Heusler MgNi2In (space group Fm-3m); PET-OMAD-S (machine-learned potential); lowest optical phonon at the zone centre (negative if imaginary): 132.8 cm⁻¹; mean linear thermal expansion coefficient at 300 K: 15.79 10⁻⁶/K; mean Grüneisen parameter at 300 K: 1.984; heat capacity at constant pressure at 300 K: 96.00 J/(mol K); entropy at 298.15 K: 131.68 J/(mol K)
monoclinic Ca2La2Cu4O9 (space group C2/m, #12); a learned potential, harmonic, at constant volume, on a structure that the potential relaxed and DFT didn't; harmonic heat capacity at 298 K by a learned potential: 350 J/(mol K)
cubic Zn3V2O8 (space group P4_332, #212); a learned potential, quasi-harmonic to first order, at constant pressure, on a structure that the potential relaxed and DFT didn't; heat capacity at constant pressure at 300 K by a learned potential: 247 J/(mol K)
orthorhombic Dy2Pt4Ga3 (space group Cmce, #64); r2SCAN, harmonic, at constant volume; harmonic heat capacity at 298 K by r2SCAN: 216.9 J/(mol K)
monoclinic LaPtH5 (space group P2_1, #4); PET-OMat, harmonic, at constant volume, on a structure that the potential relaxed and DFT didn't; harmonic heat capacity at 298 K by a learned potential: 88.2 J/(mol K)
rhombohedral Sm2CuCoO6 (space group R-3, #148); PBEsol, harmonic, at constant volume; harmonic heat capacity at 298 K by PBEsol: 202 J/(mol K)
rhombohedral RbPt2Te3 (space group R-3m, #166), element: Rb; a learned potential, harmonic, at constant volume, on a structure that the potential relaxed and DFT didn't; harmonic heat capacity at 298 K by a learned potential: 144.6 J/(mol K)
LuN (space group Fm-3m); PET-OMAD-S (machine-learned potential); mean linear thermal expansion coefficient at 300 K: 19.98 10⁻⁶/K; mean Grüneisen parameter at 300 K: 3.403; heat capacity at constant pressure at 300 K: 43.92 J/(mol K); entropy at 298.15 K: 49.04 J/(mol K)
tetragonal SrLaNi4P4 (space group P4/nmm, #129); PBEsol, quasi-harmonic to first order, at constant pressure, with the electrons' part, if any; heat capacity at constant pressure at 300 K by PBEsol: 241 J/(mol K)
CsCl-type LiHg; PBEsol; mean linear thermal expansion coefficient at 300 K: 35.37 10⁻⁶/K; mean Grüneisen parameter at 300 K: 1.920; heat capacity at constant pressure at 300 K: 49.02 J/(mol K); entropy at 298.15 K: 78.80 J/(mol K)
Heusler HfPd2Al (space group Fm-3m, #225), at 16 GPa; PBEsol; lowest optical phonon at the zone centre (negative if imaginary): 108.7 cm⁻¹; mean linear thermal expansion coefficient at 300 K: 7.016 10⁻⁶/K; mean Grüneisen parameter at 300 K: 1.923; heat capacity at constant pressure at 300 K: 96.56 J/(mol K); entropy at 298.15 K: 148.80 J/(mol K); vs experiment: HfPd2Al (cubic Heusler, Fm-3m) at ambient pressure: linear thermal expansion coefficient = 14 10⁻⁶/K (293 to 723 K, high-temperature powder x-ray diffraction)
tetragonal ordered SrTe0.5S0.5 (space group P4/mmm, #123); PET-OMAD-S (machine-learned potential); mean linear thermal expansion coefficient at 300 K: 19.20 10⁻⁶/K; mean Grüneisen parameter at 300 K: 1.993; heat capacity at constant pressure at 300 K: 50.10 J/(mol K); entropy at 298.15 K: 84.44 J/(mol K)
RbLuS2 (space group R-3m); PBEsol; entropy at 298.15 K: 143.20 J/(mol K)
AlSb (space group F-43m); PBE; mean linear thermal expansion coefficient at 300 K: 4.952 10⁻⁶/K; mean Grüneisen parameter at 300 K: 0.586; heat capacity at constant pressure at 300 K: 45.88 J/(mol K); entropy at 298.15 K: 66.80 J/(mol K); vs experiment: linear thermal expansion coefficient = 4.2 10⁻⁶/K (sphalerite, 300 K), Grüneisen parameter = 0.6 (high-temperature value, thermal expansion), heat capacity = 48.4 J/(mol K) (zincblende), standard entropy = 65 J/(mol K) (zincblende, 298.15 K)
triclinic Ac8(AsO3)7(AsO4) (space group P1, #1); r2SCAN, harmonic, at constant volume; harmonic heat capacity at 298 K by r2SCAN: 816 J/(mol K)
tetragonal Gd2Cu5Ga12 (space group I4/mmm, #139); PBEsol, harmonic; ratio of the lowest phonon gap's upper edge to its lower (1 if there is no gap) by PBEsol: 1.19; zero-point energy by PBEsol: 26.9 meV per atom; vibrational entropy at 298 K by PBEsol: 703 J/(mol K)
hcp Lu; PET-OMAD-S (machine-learned potential); lowest optical phonon at the zone centre (negative if imaginary): 65.85 cm⁻¹; mean linear thermal expansion coefficient at 300 K: 9.969 10⁻⁶/K; thermal expansion coefficient across the c axis at 300 K: 8.382 10⁻⁶/K; thermal expansion coefficient along the c axis at 300 K: 13.14 10⁻⁶/K; mean Grüneisen parameter at 300 K: 0.942; heat capacity at constant pressure at 300 K: 24.80 J/(mol K); vs experiment: linear thermal expansion coefficient = 9.9 10⁻⁶/K (polycrystal, 295 K, CRC Handbook value), linear thermal expansion coefficient = 4.8 10⁻⁶/K (A3 (hP2), single crystal, in the basal plane, 297 K), linear thermal expansion coefficient = 20 10⁻⁶/K (along c, 295 K, CRC Handbook rare-earth table), Grüneisen parameter = 1.15 (hcp), heat capacity = 26.9 J/(mol K) (298.15 K, evaluated compilation)
delafossite ScCuO2 (space group R-3m); PBEsol; entropy at 298.15 K: 88.56 J/(mol K)
rocksalt BaS (space group Fm-3m, #225); LDA; mean electronic relative permittivity: 5.152; mean linear thermal expansion coefficient at 300 K: 11.65 10⁻⁶/K; mean Grüneisen parameter at 300 K: 1.392; heat capacity at constant pressure at 300 K: 48.64 J/(mol K); entropy at 298.15 K: 77.24 J/(mol K); long-wavelength refractive index (mean over directions): 2.270; vs experiment: electronic permittivity = 4.5 (rock-salt), linear thermal expansion coefficient = 12 10⁻⁶/K (cubic, 298 to 1273 K), heat capacity = 49 J/(mol K) (298 K), standard entropy = 78.2 J/(mol K) (298.15 K, evaluated compilation), refractive index = 2.16 (at 590 nm)
trigonal Al2NP (space group P3m1, #156); PBEsol; lowest optical phonon at the zone centre (negative if imaginary): 145.5 cm⁻¹; mean linear thermal expansion coefficient at 300 K: 4.618 10⁻⁶/K; mean Grüneisen parameter at 300 K: 0.762; heat capacity at constant pressure at 300 K: 76.16 J/(mol K); entropy at 298.15 K: 69.32 J/(mol K)
Tl2Bi2Te3Se (space group Cm); PBEsol; mean linear thermal expansion coefficient at 300 K: 19.94 10⁻⁶/K; mean Grüneisen parameter at 300 K: 1.695; heat capacity at constant pressure at 300 K: 203.12 J/(mol K); entropy at 298.15 K: 430.72 J/(mol K)
tetragonal Sr4As2O (space group I4/mmm, #139); r2SCAN, harmonic; ratio of the lowest phonon gap's upper edge to its lower (1 if there is no gap) by r2SCAN: 1.44; zero-point energy by r2SCAN: 25.9 meV per atom; vibrational entropy at 298 K by r2SCAN: 283.5 J/(mol K)
hexagonal Zr5CoPb3 (space group P6_3/mcm, #193); a learned potential, quasi-harmonic to first order, at constant pressure, on a structure that the potential relaxed and DFT didn't; heat capacity at constant pressure at 300 K by a learned potential: 219.6 J/(mol K)
orthorhombic TaIrSi (space group Pnma, #62); a learned potential, quasi-harmonic to first order, at constant pressure, on a structure that the potential relaxed and DFT didn't; heat capacity at constant pressure at 300 K by a learned potential: 67.2 J/(mol K)